{"formula": "TcMg2LiH6", "sg": "R-3, rhombohedral", "xc": "r2SCAN meta-GGA", "theoretical density [g/cm^3]": 3.26, "E_compound − E_competing phases [meV per atom]": 6, "cohesion energy [eV/atom]": 2.88}
{"formula": "WHfN2", "sg": "P-6m2, hexagonal", "xc": "PET-OMat-S (machine-learned potential)", "remark": "without LO-TO splitting", "top zone-centre optical mode [cm-1]": 546}
{"formula": "WSrRb2O5", "sg": "Cmcm, orthorhombic", "xc": "r2SCAN meta-GGA", "average volume per atom [A^3/atom]": 17.9}
{"formula": "titanium nitride (TiN)", "xc": "PW91", "average volume per atom [A^3/atom]": 9.7, "experiment": "volume = 9.49 Å³/atom (diffraction)"}
{"formula": "Ra2CaCl6", "sg": "Fm-3m", "xc": "HSE06 hybrid DFT", "computed bandgap energy [eV]": 5.61}
{"formula": "alpha-MgH2", "sg": "P42/mnm", "case": "+6.75% shear strain between [001] and [100]", "xc": "AM05", "E_strained − E_unstrained [meV per atom]": 5.103, "shearing stress (τ) [GPa]": 2.340}
{"formula": "Os3Pd on Os(0001) at 350 °C and 100 Pa", "xc": "PBE", "remark": "counted from water less hydrogen", "energy of adsorbed oxygen [eV]": -0.43}
{"formula": "Cr2I3Cl3", "sg": "P1, triclinic", "xc": "r2SCAN+rVV10", "maximum atomic magnetic moment μ_max [Bohr magnetons]": 2.81, "volume magnetization μ_0M [T]": 0.30, "energetic preference for ferromagnetism over the lowest-lying alternative ordering [meV per magnetic atom]": 3}
{"formula": "NiHf2S4", "sg": "C2/m", "case": "double counting: fixed, kelvin: 600", "xc": "PBEsol+DMFT at 600 K with a fixed double counting, paramagnetic", "charge gap of the paramagnetic DMFT solution [eV]": 0.0, "m*/m_band (DMFT)": 2.3, "electronic specific heat coefficient γ per formula unit from dynamical mean-field theory [mJ/(mol K²)]": 9.3, "maximum persistent local moment μ_loc (one Cartesian component, paramagnetic DMFT) [Bohr magnetons]": 0.4, "largest instantaneous local magnetic moment along one axis from DMFT [Bohr magnetons]": 1.04}
{"formula": "PdIBr", "sg": "Pmn2_1, orthorhombic", "xc": "r2SCAN meta-GGA", "electron effective mass m* [mₑ]": 1.20}
{"formula": "C8O4Se2", "sg": "Pnnm, orthorhombic", "xc": "r2SCAN+D4", "theoretical density [g/cm^3]": 2.54, "E_compound − E_competing phases [meV per atom]": 592}
{"formula": "VNbCaO6", "sg": "Cm, monoclinic", "xc": "r2SCAN meta-GGA", "theoretical density [g/cm^3]": 3.98, "E_compound − E_competing phases [meV per atom]": 29, "cohesion energy [eV/atom]": 6.31}